HSEsol run on NbS4 (space group C2/m) finished: enthalpy of formation = -0.54 eV/atom
DFT-PBEsol run on orthorhombic MgZnHgTe3 (space group C2221, #20) finished: hole effective mass mh* harmonically averaged over directions = 0.213 m0, E − E(Imm2 ordering) = -0.163 meV/atom
DFT-r2SCAN run on trigonal LiTmCuF6 (space group P312, #149) finished: volume per atom = 11.9 Å³ per atom
DFT-r2SCAN run on trigonal AgCuRu (space group P3m1, #156) finished: mean density of states in a window of roughly ±0.2 eV centred on EF = 0.881 states/eV per atom, mean Fermi velocity ⟨vF⟩ = 4.116 10⁵ m/s, Hill shear modulus = 55.94 GPa, polycrystalline Young's modulus (Hill) = 152.0 GPa, c11 = 295.4 GPa, c12 = 179.2 GPa
DFT-HSE06 run on orthorhombic holmium scandate (HoScO3) (space group Pnma, #62) (remark: 4f levels left out) finished: calculated direct band gap = 6.40 eV; vs lab value: HoScO3 (Pnma): band gap = 5.95 eV (film, ellipsometry)
DFT-r2SCAN run on tetragonal BaSrSnO4 (space group I4mm, #107) finished: effective mass of electrons = 0.39 m0
DFT-PBEsol run on tetragonal Sn2TeSe (space group P4/mmm, #123) finished: Hill shear modulus = 28.19 GPa, polycrystalline Young's modulus (Hill) = 71.63 GPa, frequency of the highest optical mode at Γ in the computed cell = 111.7 cm^-1, isotropic Poisson ratio (VRH) = 0.270, polycrystalline longitudinal sound velocity = 3.733 km s⁻¹, aggregate shear-wave velocity VS = 2.094 km s⁻¹
DFT-PBE run on orthorhombic VIr finished: ρ_calc = 14.61 g/cm³, energy relative to the most stable decomposition products = -24 meV/atom, cohesive energy (E_coh) = 6.89 eV/atom, N(EF) = 0.65 per eV per atom
DFT-PBE run on Li2EuGeS4 (space group I-42m) finished: enthalpy of formation = -1.24 eV/atom
DFT-r2SCAN run on hexagonal magnesium diboride finished: volume per atom = 9.5 Å³ per atom; vs lab value: volume = 9.68 Å³/atom (diffraction)
GFN1-xTB (tight binding) run on hexagonal MoSSe (space group P63mc, #186), +0.8% axial strain in the [1-100] direction (remark: doubtful: it relaxed to a cell whose proportions differ from the given one's by over 8%) finished: hole effective mass mh* harmonically averaged over directions = 1.292 m0, energy difference ΔE with respect to the unstrained lattice = 0.475 meV/atom, uniaxial stress (tension positive) = 0.998 GPa
DFT-PBE run on rock salt rubidium bromide (space group Fm-3m, #225), at 1.5 gigapascals (remark: doubtful) finished: linear CTE α_avg (300 K) = 25.41 10⁻⁶/K, mode-averaged Grüneisen parameter at T = 300 K = 1.381; vs lab value: RbBr (Fm-3m) at ambient pressure: Grüneisen parameter = 1.37 (298.15 K, thermodynamic); RbBr (rock-salt, Fm-3m) at ambient pressure: linear thermal expansion coefficient = 36.98 10⁻⁶/K (single crystal, 270 K, interferometry)
DFT-PBEsol run on tetragonal Zn2SeTe (space group P-4m2, #115), (001) in-plane biaxial strain of -1.2% finished: length of lattice vector a = 4.096 Å, lattice constant c = 5.917 Å, ρ_calc = 5.643 g/cm³, average nearest-neighbour interatomic distance = 2.495 Å, distance from selenium to the closest atom in its first coordination shell = 2.463 Å, longest Se–neighbour distance in the first coordination sphere = 2.463 Å
rev-vdW-DF2 run on rhombohedral SrCP2 (space group R-3m, #166) finished: calculated min. direct gap = 0.928 eV
DFT-r2SCAN run on monoclinic MgZnO2 (space group C2/m, #12), neutral magnesium vacancy (V_Mg), periodic cell with 48 atoms finished: highest spin magnetic moment among all atomic sites = 0.135 μ_B
DFT-PBE run on tetragonal CeRh2B2C (space group I4/mmm, #139) finished: calculated VBM–CBM gap = 0.00 eV; vs lab value: band gap = 0 eV (a metal, no gap)
DFT-PBE run on monoclinic Li2V5F12 (space group P2, #3) finished: ρ_calc = 3.77 g/cm³, energy relative to the most stable decomposition products = 120 meV/atom, cohesive energy (E_coh) = 4.86 eV/atom
DFT-r2SCAN run on tetragonal Tl2Cu2TiSe4 (space group P42/mcm, #132) finished: calculated VBM–CBM gap = 0.96 eV
PBEsol, for the best-conducting or the mean polarisation run on ZnSc2Te5 (space group P3m1), wavelength: 1550, thickness: 10 (remark: above a zero of ε1 at 1.41 eV that is too damped to count) finished: lowest plasmon energy ħω_p (highest-conductivity or averaged polarization) = 15.95 eV
DFT-r2SCAN run on tetragonal LaAu3In4 (space group P4/nmm, #129) finished: total magnetic moment per atom = 0.00 Bohr magnetons per atom
DFT-PBEsol run on cubic boron arsenide, (110) in-plane biaxial strain of -1.2% finished: polycrystalline longitudinal sound velocity = 7.859 km s⁻¹, aggregate shear-wave velocity VS = 4.976 km s⁻¹, θD from elastic constants = 686.4 K; vs lab value: unstrained BAs (zincblende, F-43m): Debye temperature = 800 K
DFT-PBEsol run on MgCdS2 (space group P3m1), +1.5% uniaxial strain along [0001] finished: volume per atom = 23.8 Å³ per atom
DFT-HSE06 run on monoclinic Cs2HgSn (space group C2, #5) finished: calculated VBM–CBM gap = 0.85 eV
a thermal average over PBEsol's bands (fitted to HSE06's, with spin-orbit coupling) run on orthorhombic K2ZnPb (space group Cmcm, #63), carriers: electrons finished: n-type conductivity effective mass = 0.58 m0